Simulation summary

GGA-PBEsol run on rhombohedral NaGaO2 (space group R-3m, No. 166), +1% biaxial strain in the (0001) plane finished: volume per atom = 10 Å^3/atom [expt.: unstrained NaGaO2 (Pna21): volume 13.12 Å³/atom (diffraction)]
r²SCAN run on tetragonal YRu2IrB (space group P4/mmm, No. 123) finished: Im ε_inter at ħω = 3 eV = 27, Im ε_inter at ħω = 5 eV = 14
r2SCAN+D3(BJ) run on triclinic Ti2Pd5 (space group P-1, No. 2), neutral Pd vacancy (VPd) (next to 9 Pd and 3 Ti), 28-atom cell, Pd-rich (remark: doubtful: it includes the strain energy of another functional's geometry) finished: energy of formation = 2.0 eV
r2SCAN+rVV10 run on orthorhombic Ba2SrIr (space group Cmmm, No. 65) finished: computed band gap including spin-orbit coupling = 0.00 eV